RbCdSb (P-6m2), element: Rb by PBEsol, harmonic -> ratio of upper to lower edge frequency of the lowest phonon band gap (PBEsol, 1 if no gap) 1, PBEsol zero-point energy 15.3 meV/atom, vibrational entropy at 298 K (PBEsol) 156.0 J/(mol K), Rb-projected mean phonon frequency from PBEsol 60 cm^-1, Rb-sublattice mean force constant with the PBEsol functional 19 N/m, PBEsol rms displacement of Rb along one axis at 0 K 0.0592 Å
cubic TaKO3 by PET-OMAD-S (machine-learned potential) -> isotropically averaged linear thermal expansion coefficient (TEC) at 300 K 6.814 ppm/°C, macroscopic Grüneisen parameter at 300 K 1.482, isobaric heat capacity Cp at T = 300 K 102.40 J/(mol K), 298.15 K entropy 110.90 J/(mol K); vs observed: linear thermal expansion coefficient 6.7 10⁻⁶/K (cubic perovskite, single crystal), Grüneisen parameter 1.4 (cubic perovskite, 298 K), heat capacity 100 J/(mol K) (powder, 303.15 K, differential scanning calorimetry)
AlCu2Ni (P2/m) by DFT-PBEsol -> lowest zone-centre optic mode frequency (negative when imaginary) 93.80 cm^-1, isotropically averaged linear thermal expansion coefficient (TEC) at 300 K 12.87 ppm/°C, macroscopic Grüneisen parameter at 300 K 1.917, isobaric heat capacity Cp at T = 300 K 94.88 J/(mol K), 298.15 K entropy 117.48 J/(mol K)
MoFe2B (Cmcm) by a learned potential, quasi-harmonic to first order, at constant pressure, on a structure that the potential relaxed and DFT didn't -> MLIP-predicted specific heat at constant pressure at 300 K 83.6 J/(mol K)
TlBAs2 (I-42d) by r²SCAN, harmonic -> r2SCAN first phonon gap ω_top/ω_bottom (no gap = 1) 2.02, E_ZPE (r2SCAN) 44.9 meV/atom, vibrational contribution to the entropy at 298 K using the r²SCAN functional 123.2 J/(mol K), harmonic vibrational heat capacity at 298 K calculated with r2SCAN 86.0 J/(mol K)
TiAl3 (Fmmm) by DFT-PBEsol -> isotropically averaged linear thermal expansion coefficient (TEC) at 300 K 10.53 ppm/°C, macroscopic Grüneisen parameter at 300 K 1.494, isobaric heat capacity Cp at T = 300 K 89.88 J/(mol K), 298.15 K entropy 89.48 J/(mol K); vs observed: TiAl3 (I4/mmm): linear thermal expansion coefficient 14 10⁻⁶/K; TiAl3 (I4/mmm): heat capacity 90.48 J/(mol K) (powder, 298.15 K, adiabatic calorimetry), standard entropy 94.56 J/(mol K) (298 K)
B2 RuTi (Pm-3m) by DFT-PBEsol -> isotropically averaged linear thermal expansion coefficient (TEC) at 300 K 6.397 ppm/°C, macroscopic Grüneisen parameter at 300 K 1.671, isobaric heat capacity Cp at T = 300 K 46.18 J/(mol K), 298.15 K entropy 52.14 J/(mol K)
ZrLuO3F (P2_1) by PET-MAD, harmonic, at constant volume, on a structure that the potential relaxed and DFT didn't -> harmonic vibrational heat capacity at T = 298 K using a machine-learning force field (MLFF) 118.8 J/(mol K)
BaHfB2O6 (R-3) by PBEsol, harmonic -> ratio of upper to lower edge frequency of the lowest phonon band gap (PBEsol, 1 if no gap) 1.07, PBEsol zero-point energy 90.0 meV/atom, vibrational entropy at 298 K (PBEsol) 200 J/(mol K), constant-volume heat capacity at 298 K (PBEsol, harmonic approximation) 166 J/(mol K)
SnPb2S2Se (P-3m1) by PET-OMAD-S (machine-learned potential) -> 298.15 K entropy 283.86 J/(mol K)
O3-TiNaO2 by DFT-PBEsol -> lowest zone-centre optic mode frequency (negative when imaginary) 192.5 cm^-1, isotropically averaged linear thermal expansion coefficient (TEC) at 300 K 13.30 ppm/°C, α⊥c(300 K) 11.78 ppm/°C, c-axis coefficient of thermal expansion (CTE) at 300 K 16.33 ppm/°C, macroscopic Grüneisen parameter at 300 K 1.613, isobaric heat capacity Cp at T = 300 K 84.28 J/(mol K)
ZnTb2Sb4 (P-4m2) by PBEsol, quasi-harmonic to first order, at constant pressure, with the electrons' part, if any -> isobaric heat capacity Cp at 300 K (PBEsol) 174.3 J/(mol K)
ZnBaPF (P4/nmm), temperature: 300 by self-consistent phonons (a learned potential corrected by r²SCAN, on DFT's structure as the potential relaxed it when warm) -> vibrational contribution to the free energy at 300 K by SCPH with an interatomic potential corrected to the r2SCAN level -20.1 meV/atom, vibrational entropy at 300 K from SCPH with an r2SCAN-corrected machine-learning potential 132.4 J/(mol K), minimum T with no imaginary phonon modes (SCPH + r²SCAN-corrected MLIP) 0.0 K
antiperovskite Ca3BiN (Pm-3m), element: N, at: R by PBEsol, harmonic -> ratio of upper to lower edge frequency of the lowest phonon band gap (PBEsol, 1 if no gap) 1, PBEsol zero-point energy 36.0 meV/atom, vibrational entropy at 298 K (PBEsol) 159.5 J/(mol K), lowest phonon frequency at the R point (PBEsol, imaginary frequencies given as negative) 74 cm^-1, N-projected mean phonon frequency from PBEsol 355 cm^-1, N-sublattice mean force constant with the PBEsol functional 107 N/m
rock-salt ScAs (Fm-3m) by PBEsol, quasi-harmonic to first order, at constant pressure -> isobaric heat capacity Cp at 300 K (PBEsol) 47.2 J/(mol K)
ZrTi3N4 (Pm-3m) by DFT-PBEsol -> isotropically averaged linear thermal expansion coefficient (TEC) at 300 K 6.871 ppm/°C, macroscopic Grüneisen parameter at 300 K 1.857, isobaric heat capacity Cp at T = 300 K 155.20 J/(mol K), 298.15 K entropy 132.88 J/(mol K)
Co2YSi2 (I4/mmm) by PET-OMAD-S (machine-learned potential) -> lowest zone-centre optic mode frequency (negative when imaginary) 174.6 cm^-1, isotropically averaged linear thermal expansion coefficient (TEC) at 300 K 8.215 ppm/°C, macroscopic Grüneisen parameter at 300 K 1.449, isobaric heat capacity Cp at T = 300 K 109.00 J/(mol K), 298.15 K entropy 116.55 J/(mol K)
LiCoGe (P4/nmm) by PET-OMat, harmonic, on a structure that the potential relaxed and DFT didn't -> edge ratio ν_high/ν_low of the lowest-lying vibrational band gap predicted by an ML potential (1 for a gapless spectrum) 1, vibrational zero-point energy calculated with a machine learning force field 42.0 meV/atom, vibrational entropy at 298 K by a learned potential 79.8 J/(mol K)
InAg4Gd (F-43m) by PBEsol, harmonic, at constant volume -> constant-volume heat capacity at 298 K (PBEsol, harmonic approximation) 145.8 J/(mol K)
BeHgS2 (R3m) by PET-OMAD-S (machine-learned potential) -> 298.15 K entropy 119.40 J/(mol K)
Zr3PdS6 (P31m) by a learned potential, harmonic, on a structure that the potential relaxed and DFT didn't -> edge ratio ν_high/ν_low of the lowest-lying vibrational band gap predicted by an ML potential (1 for a gapless spectrum) 1.1, vibrational zero-point energy calculated with a machine learning force field 41.0 meV/atom, vibrational entropy at 298 K by a learned potential 281 J/(mol K)
LaPdSb (P63mc) by PBEsol, quasi-harmonic to first order, at constant pressure, with the electrons' part, if any -> isobaric heat capacity Cp at 300 K (PBEsol) 74.1 J/(mol K)
Heusler SnNi2Sc (Fm-3m) by PET-OMAD-S (machine-learned potential) -> lowest zone-centre optic mode frequency (negative when imaginary) 108.6 cm^-1, isotropically averaged linear thermal expansion coefficient (TEC) at 300 K 14.98 ppm/°C, macroscopic Grüneisen parameter at 300 K 2.243, isobaric heat capacity Cp at T = 300 K 97.60 J/(mol K), 298.15 K entropy 141.00 J/(mol K)
CdCsBr3 (Imma) by PBEsol, harmonic, at constant volume -> constant-volume heat capacity at 298 K (PBEsol, harmonic approximation) 123.0 J/(mol K)
GeOsS (Pmn2_1) by PBEsol, harmonic -> ratio of upper to lower edge frequency of the lowest phonon band gap (PBEsol, 1 if no gap) 1.23, PBEsol zero-point energy 44.8 meV/atom, vibrational entropy at 298 K (PBEsol) 76.8 J/(mol K), constant-volume heat capacity at 298 K (PBEsol, harmonic approximation) 66.0 J/(mol K)
Nb3GaC2 (R3m) by PBEsol, harmonic -> ratio of upper to lower edge frequency of the lowest phonon band gap (PBEsol, 1 if no gap) 1.9, PBEsol zero-point energy 62.9 meV/atom, vibrational entropy at 298 K (PBEsol) 125.4 J/(mol K)
B1 NaBr by DFT-PBEsol -> isotropically averaged linear thermal expansion coefficient (TEC) at 300 K 39.84 ppm/°C, macroscopic Grüneisen parameter at 300 K 1.675, isobaric heat capacity Cp at T = 300 K 51.50 J/(mol K), 298.15 K entropy 86.34 J/(mol K); vs observed: linear thermal expansion coefficient 42 10⁻⁶/K (rocksalt, 293 K), Grüneisen parameter 1.72 (NaCl structure, 298 K, thermal expansion data), heat capacity 52.3 J/(mol K) (298.15 K), standard entropy 20 cal/(mol K) (298 K)
TaMo (Pm-3m) by PET-OMAD-S (machine-learned potential) -> isotropically averaged linear thermal expansion coefficient (TEC) at 300 K 7.099 ppm/°C, macroscopic Grüneisen parameter at 300 K 1.898, isobaric heat capacity Cp at T = 300 K 47.94 J/(mol K), 298.15 K entropy 67.62 J/(mol K)
LaCN2F (Cmcm) by PBEsol, quasi-harmonic to first order, at constant pressure -> isobaric heat capacity Cp at 300 K (PBEsol) 94.0 J/(mol K)
RhScH3 (Cmcm) by r²SCAN, harmonic -> r2SCAN first phonon gap ω_top/ω_bottom (no gap = 1) 2.47, E_ZPE (r2SCAN) 132.0 meV/atom, vibrational contribution to the entropy at 298 K using the r²SCAN functional 68.5 J/(mol K)
SrPtSb (I41md) by a learned potential, harmonic, at constant volume, on a structure that the potential relaxed and DFT didn't -> harmonic vibrational heat capacity at T = 298 K using a machine-learning force field (MLFF) 72.6 J/(mol K)
Ta9O25P (I-4) by r²SCAN, harmonic -> r2SCAN first phonon gap ω_top/ω_bottom (no gap = 1) 1.03, E_ZPE (r2SCAN) 73.4 meV/atom, vibrational contribution to the entropy at 298 K using the r²SCAN functional 672 J/(mol K)